Compound; Symmetry; System; observed; Functional; Atomic volume [Å³ per atom]
CoMnCr2O6; R3; -; -; r²SCAN+U; 10
YZr3O3N3; I213; -; -; r2SCAN meta-GGA; 14
L12 TiNi3; Pm-3m; -; TiNi3 (P63/mmc): volume 11.67 Å³/atom (diffraction); WC; 11
Hf-Ti-Mn-Co compound HfTiMnCo; F-43m; -; -; r2SCAN meta-GGA; 14
C14H20N2O4; C2/c; -; -; r²SCAN+rVV10; 8
manganese diantimonide (MnSb2); I4/mcm; -; -; r²SCAN+rVV10; 21
Pt1 S2 Se2 Sn1; C2/m; uniaxially strained by +1.6% along [001]; -; r²SCAN+D3(BJ); 23
YScSb2 (yttrium scandium antimonide); R-3m; -; -; r2SCAN meta-GGA; 28
Li2 Nb6 O24 Ti1 Tl12; C2/m; -; -; HSE06 hybrid DFT; 21
Ti2ZrMoS8 (titanium zirconium molybdenum sulfide); P2/m; -; -; rVV10; 20
Rb2CrO3; C2/c; -; -; r²SCAN+U; 17
ScNiC2; Amm2; -; -; r2SCAN meta-GGA; 11
Sc8PtAu2; C2/m; -; -; r2SCAN meta-GGA; 21
Ba-Ca-Ag compound Ba3Ca3Ag4; Amm2; -; -; r2SCAN meta-GGA; 35
Br1 Cs2 F5 K1 Mo1; I4mm; (001) in-plane biaxial strain of +3%; -; CHGNet 0.3.0+D3(BJ) (machine-learned potential); 24
C14H30CoN2O16; P-1; -; -; r²SCAN+U+rVV10; 8
Ni3O4 (nickel oxide); C2/m; -; -; r²SCAN+U; 10
silica (SiO2); Pnma; -; SiO2 (P3221): volume 12.56 Å³/atom (diffraction); revTPSS; 12
β-NaFeO2-type magnesium silicon nitride; -; -; -; HSE06 hybrid DFT; 11
MnTiTe2 (manganese titanium telluride); R-3m; -; -; r²SCAN+rVV10; 24
CaZnSnF6 (calcium zinc tin fluoride); P312; -; -; r2SCAN meta-GGA; 15
F2 Fe1 Nb1 Ni1 O4; Pm; -; -; r²SCAN+U; 11
Ag3PO4; P-43n; -; volume 13.68 Å³/atom (diffraction); MS2; 14
Co-Ni compound CoNi5; Cmmm; -; -; DFT (PBEsol); 10